First-principles data

Nb4SiC2S (P-6m2) | r2SCAN | nearest-neighbour Nb–C distance: 2.21 Å | nearest-neighbour Nb–S distance: 2.60 Å | nearest-neighbour Nb–Si distance: 2.65 Å
Ta₅W₃ (Cmmm) | r2SCAN | Ta 5d orbital occupancy per atom: 4.0 | normalized first moment of the occupied Ta 5d projected density of states about EF: -2.02 eV | W 5d orbital occupancy per atom: 5.0 | normalized first moment of the occupied W 5d projected density of states about EF: -2.02 eV
Sr₃Pd (Cmcm) | r2SCAN+rVV10 | spectral width of the indefinite-permittivity range: 0.00 eV | mean ε2 over 800–2500 nm (interband only, no Drude term): 33
Sc₃ZrZn₈ (P3m1) | r2SCAN | saturation magnetization: 0.13 T | DOS spin polarization at EF: -5 %
ordered Hf₀.₅Zr₀.₅O₂ (Cmmm), zirconium-site germanium (Ge_Zr) | DD-RSH-CAM | E_ZPL (electron capture, initial charge +1): 4.82 eV | lattice relaxation energy for electron capture by the +1 charge state: 1.63 eV | average vibrational quantum for electron capture by a centre of charge +1: 49 meV | lower bound to the Huang-Rhys S factor for electron capture at a centre in charge state +1: 33.0 | classical electron capture barrier ΔEb (initial charge +1): 1.55 eV | emission peak energy for radiative electron capture in charge state +1: 3.18 eV
Sr₂CdAs₂(100) surface (Cmc2₁), 6.6-Å-thick slab | HSE06 | calculated energy gap: 0.95 eV
NbCo₂ (P6₃/mmc) | PET-OMat-S (machine-learned potential) | cell volume per atom: 12.7 Å3/atom [measured: NbCo2 (Fd-3m): volume = 12.95 Å³/atom (diffraction)]
AuGaSe₂ (R3̄m) | HSE06 (remark: doubtful) | directional harmonic mean hole mass ⟨1/mh*⟩⁻¹: 0.445 m₀
NaK₃ZrSe₄ (P4̄3m) | WC (remark: without LO-TO splitting) | highest Γ-point phonon frequency: 269 cm^-1
Ba₃MoO₆ (P2₁/c), conduction electrons | HSE06+SOC | maximum power factor divided by relaxation time at 300 K: 11 ×10¹⁰ W/(m K² s) | maximum power factor divided by relaxation time at 600 K: 28 ×10¹⁰ W/(m K² s) | maximum power factor divided by relaxation time at 900 K: 36 ×10¹⁰ W/(m K² s)
CuInSe₂(101) grown on Ag₃AsSe₃(112̄0) | r2SCAN+rVV10 | work per unit area to separate the interface into two free surfaces: 0.714 J/m² | minimum distance across the interface d_min: 2.60 Å | interface dipole Δ: 0.331 eV
Na₂AgSb (Cmcm) | HSE06+SOC | intrinsic Seebeck coefficient at 600 K with DOS scattering: -186 uV/K | intrinsic Seebeck coefficient at 900 K with DOS scattering: -308 uV/K
SrAg₂Zn₂ (I4/mmm) | SevenNet-l3i5 (machine-learned potential) (remark: doubtful: it relaxed to a cell whose proportions differ from the given one's by over 8%) | incompressibility: 54 GPa
Tl₄UTe₅ (I4/m) | r2SCAN+rVV10 | Tl 6s orbital occupancy per atom: 1.8 | normalized first moment of the occupied Tl 6s projected density of states about EF: -4.93 eV | Tl 6p orbital occupancy per atom: 1.3 | U 6d orbital occupancy per atom: 2.4 | U 5f orbital occupancy per atom: 2.9 | normalized first moment of the occupied U 5f projected density of states about EF: -0.95 eV
Ba₂LaAlTe₅ (Cmc2₁) | r2SCAN+rVV10 | Te 5s orbital occupancy per atom: 1.8 | centre of gravity of the occupied Te 5s states with respect to the top of the valence band: -10.07 eV | Te 5p orbital occupancy per atom: 4.9 | centre of gravity of the occupied Te 5p states with respect to the top of the valence band: -1.58 eV
Fe₂RhO (P3m1) | r2SCAN | B: 144 GPa